First-principles data

tetragonal Cs₂UBr₅Cl (space group I4mm); r2SCAN+U; other spins edge below the valence band top 0.91 eV; other spins edge above the conduction band bottom 0.98 eV
orthorhombic CoGaSe₃ (space group Pnma); r2SCAN; quadrupole coupling size (Ga) 2.52 MHz; highest NQR line (Ga) 1.45 MHz
Na4Sn2Sb2IBr (space group R3m), temperature: 600, bands: hse06, carriers: electrons, doping: 19; AMSET without the carriers' screening of phonons (r2SCAN's bands fitted to HSE06's, with spin-orbit coupling); mobility of electrons at 600 K by AMSET 41 cm²/(V s); mobility of electrons at 600 K by AMSET along the second-best axis 57 cm²/(V s); share of polar phonons in the pure crystal's scattering of electrons at 600 K 89 %; rate at which polar phonons scatter electrons in the pure crystal at 600 K 122.1 per ps; mobility with 10¹⁹ electrons per cm³ at 600 K by AMSET 36 cm²/(V s); conductivity with 10¹⁹ electrons per cm³ at 600 K by AMSET 58 S/cm
tetragonal CaLa₃In₁₂ (space group P4/mmm); r2SCAN; states at the Fermi level 0.58 per eV per atom
Fdd2 PdF4(100) on P63mc AlN(11-20); r2SCAN+rVV10; work of separation 3.20 J/m²; shortest distance across 1.74 Å; interface dipole 4.63 eV
hexagonal ErPtSn (space group P-62m); r2SCAN; plasma frequency 3.08 eV; rms Fermi velocity 5.17 ×10⁵ m/s; resistivity times mean free path 27.9 ×10⁻¹⁶ Ω m²; lowest plasma frequency 2.39 eV; highest plasma frequency 4.13 eV; resistivity times mean free path along best axis 15.1 ×10⁻¹⁶ Ω m²
amorphous Si50Ta44Ti6 oxynitride with 10% N; a learned potential; density 4.481 g/cm³; number density 64.668 atoms/nm³; mean coordination of the cations 4.548
τ-Hf₃Ni₂₀B₆; r2SCAN; field gradient Vzz (B) 0.19 ×10²¹ V/m²; field gradient's asymmetry (B) 0.00; quadrupole coupling size (B) 0.190 MHz; highest NQR line (B) 0.095 MHz
tetragonal Rb₂ZnSnTe₄ (space group I-42m); r2SCAN; hole mass (harmonic mean over directions) 0.710 m_e
monoclinic Gd(C₂H₃O₂)₂(HCO₂)·2H₂O (space group P2₁/m); an estimate of Ce³⁺'s light (PBEsol ΔSCF and a learned potential's force constants, scaled to measurement); estimated energy of Ce³⁺'s 5d-4f emission 3.23 eV
triclinic C₁₂H₁₂Br₂Cl₂CuN₂ (space group P-1); r2SCAN+rVV10; net magnetic moment 0.03 μB per atom
monoclinic Tl₂MoO₄ (space group C2); r2SCAN (remark: without LO-TO splitting); highest zone-center phonon frequency 897 cm⁻¹
tetragonal Mn₄RhAu₃ (space group I4/mmm); WC (remark: not the ground state); net magnetic moment 2.06 μB per atom
Chevrel-phase NaMo₆Se₈; PBEsol; net magnetic moment 0.00 μB per atom
BaPbO3 (space group Imma); PBEsol; calculated band gap 0.27 eV
Na3UNp2N6 (space group C2/m); r2SCAN; volume 14.9 Å³ per atom